Compound; Symmetry; Case; Functional; Remark; Result; lab value
VBr₂Cl; Fddd, #70; -; r2SCAN meta-GGA; -; "density 3.72 g/cm³; energy above competing phases -21 meV/atom; cohesive energy 3.49 eV/atom"; -
SrCN2; I4/mcm; -; HSE06 hybrid DFT; -; theoretical band gap 4.3 eV; -
cadmium(II) telluride; Cmcm, #63; -; DFT (PBE); -; formation energy -0.3 eV/atom; CdTe (F-43m): formation enthalpy = -24.3 kcal/mol, or -0.5269 eV/atom (298 K)
LiAg₇; Fm-3m, #225; -; PBEsol, at 300 K with vibrations; -; volume at 300 K with vibrations by PBEsol 16.67 Å³ per atom; -
1T-palladium diselenide; P-3m1, #164; -; DFT-LDA; -; "density 7.83 g/cm³; states at Fermi level 0.42 per eV per atom"; PdSe2 (distorted pyrite-type orthorhombic, Pbca): density = 6.77 g/cm³
La₂CdS₂I₄; R-3m, #166; -; HSE06 hybrid DFT; -; theoretical least direct gap 2.92 eV; -
Ga₂CrMoO₆; R3, #146; -; r2SCAN meta-GGA; -; formation energy -2.0 eV/atom; -
cubic barium difluoride; -; -2.4% uniaxial strain along [001]; vdW-DF; -; "energy relative to the unstrained cell 2.851 meV/atom; uniaxial stress, positive in tension -1.826 GPa"; -
AuCu3-type LaPd₃; -; -; rev-vdW-DF2; -; lowest optical phonon at the zone centre (negative if imaginary) 96.50 cm⁻¹; -
YSnSbO₆; P312, #149; -; HSE06 hybrid DFT; -; formation energy -2.2 eV/atom; -
gamma-TiAl; P4/mmm; -; DFT (PBEsol); -; "resistivity times mean free path, ρλ (in the basal plane) 8.037 10⁻¹⁶ Ω m²; resistivity times mean free path, ρλ (along c) 10.11 10⁻¹⁶ Ω m²"; -
TaVC₂; P-3m1, #164; -; DFT (PBEsol); -; bulk modulus 302 GPa; -
delafossite copper scandium oxide; R-3m, #166; -; the Bethe-Salpeter equation (on r2SCAN's bands); -; "binding energy of the lowest singlet exciton by the Bethe-Salpeter equation 0.280 eV; separation of the first bright exciton from the lowest singlet 0.000 meV; total oscillator strength of the first bright exciton 3.68 per nm³; best-polarised oscillator strength of the first bright exciton 5.5 per nm³"; exciton binding = 0.38 eV (the top of a reported range from 0.3 eV)
Ca2Ni5O8; C2/m; -; r2SCAN+U; -; "largest atomic moment 1.69 μB; magnetisation 0.29 T; lead of parallel spins over the best other order -41 meV per magnetic atom"; -
Ca2NCl; R-3m; -; PET-OMAD-S (machine-learned potential); -; bulk modulus 62 GPa; -
calcite-type aluminium orthoborate; -; -; DFT (PBEsol); -; volume 8 Å³/atom; volume = 7.91 Å³/atom (diffraction)
tin difluoride; P4₁, #76; -; HSE06+D3; -; formation energy -2.3 eV/atom; SnF2 (C2/c): formation enthalpy = -2.24 eV/atom (298.15 K)
KPtSbTe₄; P2/m, #10; no spin; r2SCAN meta-GGA; -; "density 5.86 g/cm³; cohesive energy 3.02 eV/atom; states at Fermi level 0.11 per eV per atom"; -
TiMoB₄; Pmmm, #47; -; r2SCAN meta-GGA; -; theoretical band gap 0.0 eV; -
LaMo₂B₆; Immm, #71; -; r2SCAN meta-GGA; -; "density 6.80 g/cm³; cohesive energy 6.33 eV/atom; states at Fermi level 0.32 per eV per atom"; -
TlBi₂Cl₇; Cmcm, #63; -; DFT (PBE); -; "density 3.76 g/cm³; energy above competing phases 32 meV/atom; cohesive energy 2.73 eV/atom"; -
B11 TiCu; -; -; PET-OMAD-S (machine-learned potential); -; "elastic constant C44 93.96 GPa; Poisson's ratio (Hill average) 0.298; longitudinal speed of sound in a polycrystal 5.677 km/s; transverse speed of sound in a polycrystal 3.045 km/s; elastic Debye temperature 421.9 K"; "Cu0.5Ti0.5 (alloy, amorphous): Debye temperature = 326 K (calorimetric, melt-spun ribbon, from low-temperature T^3 term, pulse calorimetry); TiCu (amorphous): Poisson's ratio = 0.36 (293 K)"
quartz (silicon(IV) oxide); P3₁21, #152; +0.5% biaxial strain in the (0001) plane; Tersoff (force field); -; volume 14 Å³/atom; unstrained SiO2 (P3221): volume = 13.03 Å³/atom (diffraction)
NaAgBr₂; R-3m, #166; -; r2SCAN+rVV10; -; "density 4.90 g/cm³; energy above competing phases 15 meV/atom; cohesive energy 2.92 eV/atom"; -
Rb₂HfO₃; Cmcm, #63; -; r2SCAN meta-GGA; -; "density 5.69 g/cm³; energy above competing phases -50 meV/atom; cohesive energy 5.43 eV/atom"; -
Rb₂KCoF₆; P4/m, #83; -; r2SCAN+U; the magnetic order is undecided; "magnetisation 0.00 T; lead of parallel spins over the best other order 0.0 meV per magnetic atom"; -
Li2BeBrCl3; R-3; temperature: 300; Boltzmann equation in r2SCAN; -; mean width of the phonons, as a share of their frequency, at 300 K by the Boltzmann equation in r2SCAN 9.4 %; -
BiSeBr; Pmn21; -; r2SCAN+rVV10; -; "density 6.63 g/cm³; energy above competing phases 39 meV/atom; cohesive energy 2.84 eV/atom"; BiSeBr (Pnma): density = 6.94 g/cm³ (298 K, X-ray)
Tl2SrBeI6; Cmc21; temperature: 300; Boltzmann equation in PET-MAD, on a structure that the potential relaxed and DFT didn't; -; mean width of the phonons, as a share of their frequency, at 300 K by the Boltzmann equation in a learned potential 10.0 %; -
MgHg₂MnTe₄; I-42m, #121; -; r2SCAN+rVV10; -; "density-of-states mass of the electrons 0.13 mₑ; electron mass in the lightest direction 0.12 mₑ; electron mass in the heaviest direction 0.19 mₑ; electrons' distance to the next band at their edge 0.57 eV; density-of-states mass of the holes 1.68 mₑ; hole mass in the lightest direction 0.59 mₑ"; -
MnReCl₆; R-3, #148; -; r2SCAN+U; -; density 4.15 g/cm³; -
Li₈GaGe; R-3m, #166; -; r2SCAN meta-GGA; -; volume 16 Å³/atom; -